First-principles data

Formula  Symmetry  Case  Functional  Remark  Result  expt.
Sc6TeSe3  P21/m  -  r²SCAN  -  Sc 3d electron count per atom (filled states) 2.0; EF-referenced center of mass of the occupied Sc 3d partial DOS -2.04 eV; Te 5s electron count per atom (filled states) 1.6; EF-referenced center of mass of the occupied Te 5s partial DOS -12.96 eV; Te 5p electron count per atom (filled states) 4.5; EF-referenced center of mass of the occupied Te 5p partial DOS -4.70 eV  -
potassium trihydrogen selenite  Pbcn  -  r²SCAN+rVV10  -  K 3p electron count per atom (filled states) 6.0; barycentre of the filled part of the K 3p band referenced to the valence band edge Ev -10.71 eV; H 1s electron count per atom (filled states) 0.4; barycentre of the filled part of the H 1s band referenced to the valence band edge Ev -6.65 eV; Se 4p electron count per atom (filled states) 2.2; barycentre of the filled part of the Se 4p band referenced to the valence band edge Ev -4.46 eV  -
WMoSn  I4/mmm  +0.5% (001) biaxial strain  HSE12s  -  calculated E_gap 0.00 eV  -
MnFe2Al  Fm-3m  in the MnFe2Ga lattice  LDA  -  calculated E_gap 0.00 eV  -
NaCeP2Se6  P21/c  -  RPBE  -  atomic volume 28.6 Å³ per atom  volume = 25.52 Å³/atom (293 K, diffraction)
CrFe2Pd2  I4/mmm  under 4.5 GPa pressure  r²SCAN  doubtful  average DOS within approximately ±0.2 eV of the Fermi level 0.609 states/eV per atom; electron spin polarization in an energy window around EF -36.72 %; largest local spin magnetic moment μ_spin 3.120 μ_B  -
LaNi4Rh  Cmmm  -  r²SCAN  -  volumetric mass density 8.99 g/cm³; decomposition energy (negative if stable) 6 meV/atom; cohesion energy 4.96 eV per atom; total DOS at the Fermi energy 0.77 per eV per atom  -
Na3Y2PuS6  C2/m  -  r²SCAN  -  effective mass of electrons along the crystallographic b axis 5.9 mₑ; electron mass 18° off the a-axis 27 mₑ  -
CaMg2Rh  Pnma  (010) slab, Mg-terminated, with CaRh beneath  r²SCAN  -  surface energy 0.85 J/m2  -
Ba2Cu2Cm2Ti2O11  P4/mmm  -  r²SCAN+U  -  NN Ti–O separation 1.85 Å; NN Cu–O separation 1.96 Å; closest curium–oxygen separation 2.47 Å; NN Ba–O separation 2.79 Å  -
Ag6Sn5  C2/c  -  r²SCAN  -  mean Bader charge on silver atoms -0.23 e; mean Bader charge on tin atoms 0.28 e  -
CaZnSi2N4  I-4  -  r²SCAN  -  stiffness coefficient c11 327 GPa; stiffness coefficient c12 98.3 GPa; stiffness coefficient c13 146 GPa; stiffness coefficient c33 162 GPa; stiffness coefficient c44 134 GPa; stiffness coefficient c66 77.2 GPa  -